DFT results

Task: estimate the DFT-r2SCAN result for ScNi4Si2 (P42/mnm).
Answer: real part of the dielectric constant at a wavelength of 633 nm -5.4 and imaginary part of the dielectric constant at a wavelength of 633 nm 17

Q: What does DFT-r2SCAN give for orthorhombic Ca$_2$MnPt$_2$ (#71)?
A: The volume is 21.5 Å^3/atom.

Q: What does DFT-r2SCAN give for orthorhombic VMn$_2$B$_4$ (#71)?
A: The density of states at the Fermi level is 0.25 per eV per atom.

Q: What does DFT-r2SCAN give for triclinic Ni$_2$Pt (#1)?
A: The N(E$_F$) including spin-orbit coupling is 0.91 per eV per atom and the cohesion energy calculated with SO coupling is 4.84 eV per atom.

Q: What does DFT-r2SCAN give for KNaTeF6 (P312)?
A: The V$_{zz}$ at the K nucleus is -0.08 ×10²¹ V/m², the EFG asymmetry parameter η at the K site is 0.00, the K NQCC (absolute value) is 0.116 MHz, the highest ν$_{NQR}$(K) is 0.058 MHz, the V$_{zz}$ at the Na nucleus is 0.52 ×10²¹ V/m² and the EFG asymmetry parameter η at the Na site is 0.00.

Q: What does r2SCAN+rVV10 with HSE06 band edges give for I41md NbP(101) on I41/amd ZrSiO4(100) (remark: this method failed a lab check: a barrier's change between two metals on one substrate)?
A: The n-SBH is 1.88 eV and the p-SBH is 4.61 eV.

Task: estimate the DFT-r2SCAN result for rhombohedral Ni$_6$Pt$_{12}$Cu (#148).
Answer: 3d-projected electron count per Ni site in the occupied bands 8.7, normalized first moment of the occupied Ni 3d projected density of states about E$_F$ -2.08 eV, 5d-projected electron count per Pt site in the occupied bands 9.0, normalized first moment of the occupied Pt 5d projected density of states about E$_F$ -3.59 eV, 3d-projected electron count per Cu site in the occupied bands 9.7 and normalized first moment of the occupied Cu 3d projected density of states about E$_F$ -2.51 eV

Task: estimate the DFT-r2SCAN result for cubic ScPdNiGa (#216).
Answer: volume 14.8 Å^3/atom

Q: What does SevenNet-l3i5 (machine-learned potential) give for Zr6NiIn2 (P-62m)?
A: The lowest q = 0 optical phonon frequency ν$_{opt}$ (minus sign if imaginary) is 58.09 cm⁻¹.

Q: What does DD-RSH-CAM give for the point defect Br$_{\mathrm{Se}}$ in tetragonal Ba$_3$InSe$_4$Br (#140)?
A: The charge-state transition level (+1/-1) referenced to the VBM is 2.84 eV and the charge-state transition level (+1/-1) under the CBM is 0.89 eV.

Task: estimate the DFT-HSE06 result for wurtzite-derived Zn$_2$PN$_3$.
Answer: calculated band gap E$_g$ 4.17 eV
In the lab, it shows an optical gap of 3.7 eV (at an unstated temperature, by diffuse reflectance spectroscopy, on a powder).

Task: estimate the r2SCAN+rVV10 result for the Ni(111)–N-ended ε-TaN-structured TaN(11$\bar{2}$1) interface.
Answer: ideal work of separation (W$_{sep}$) 3.18 J m⁻², metal–substrate work of adhesion W$_a$ (not exceeding 2σ_metal) 3.18 J m⁻², wetting angle 73 degrees and equilibrium interface separation d$_{eq}$ 1.06 Å

Task: estimate the HSE06 with spin–orbit coupling result for electrons in YInO3 (Pnma).
Answer: peak relaxation-time-normalized power factor at 600 K 7.1 ×10¹⁰ W/(m K² s) and peak relaxation-time-normalized power factor at 900 K 13 ×10¹⁰ W/(m K² s)

Task: estimate the r2SCAN+rVV10 result for TlLaSe2 (R-3m).
Answer: shear modulus of elasticity 21 GPa and tensile modulus 55 GPa

Task: estimate the DFT-HSE06 result for the point defect Te$_{\mathrm{Ga}}$ in melt-quenched amorphous gallium-oxygen (40 at.% Ga and 60 at.% O) (mean of the individual site values) (remark: this method failed its lab check; a learned potential made the glass; often metastable).
Answer: charge-state transition level (+1/0) referenced to the VBM 4.12 eV and charge-state transition level (+1/0) under the CBM -0.37 eV

Task: estimate the DFT-r2SCAN result for orthorhombic BaMo$_2$O$_5$(SeO$_3$)$_2$ (#36) (remark: signs depend on the cell's orientation).
Answer: ionic contribution to the electro-optic coefficient r$_{33}$ 8.69 pm/V, ionic contribution to the electro-optic coefficient r$_{51}$ 3.05 pm/V, ionic contribution to the electro-optic coefficient r$_{23}$ -2.16 pm/V, ionic contribution to the electro-optic coefficient r$_{42}$ -0.74 pm/V and ionic contribution to the electro-optic coefficient r$_{13}$ -0.55 pm/V

Q: What does DFT-r2SCAN give for monoclinic BaSr(CO$_3$)$_2$ (#15)?
A: The Fröhlich α (holes) is 8.74 and the mean polar LO phonon energy is 45 meV.

Task: estimate the DFT-r2SCAN result for orthorhombic TaCrAl (#74).
Answer: magnetic moment 0.00 μ_B/atom

Q: What does DFT-r2SCAN give for orthorhombic LaAg$_2$ (#74)?
A: The phonon energy ħω below which 50% of the resistivity ρ(77 K) arises is 7.5 meV.

Q: What does DFT-HSE06 give for trigonal CsYVCl$_6$ (#149)?
A: The calculated band gap E$_g$ is 4.15 eV.

Task: estimate the DFT-r2SCAN result for SrRuO3 (P63/mmc).
Answer: 11 component of the elastic stiffness tensor in Voigt notation 210 GPa, 12 component of the elastic stiffness tensor in Voigt notation 92.5 GPa, 13 component of the elastic stiffness tensor in Voigt notation 88.1 GPa, 33 component of the elastic stiffness tensor in Voigt notation 242 GPa and 44 component of the elastic stiffness tensor in Voigt notation 38.5 GPa

Task: estimate the DFT-r2SCAN result for tetragonal NaAcTc$_2$O$_8$ (#82).
Answer: average Na Bader charge 0.91 e, average Ac Bader charge 2.41 e, average Tc Bader charge 2.43 e and average O Bader charge -1.02 e

Task: estimate the r2SCAN+rVV10 result for orthorhombic K$_2$Zn$_3$Se$_4$ (#72).
Answer: shear modulus of elasticity 14 GPa and tensile modulus 36 GPa

Q: What does DFT-HSE06 give for the (110) surface of Cs2SiH6 (Fm-3m) (8.9 Å film)?
A: The calculated band gap E$_g$ is 3.21 eV.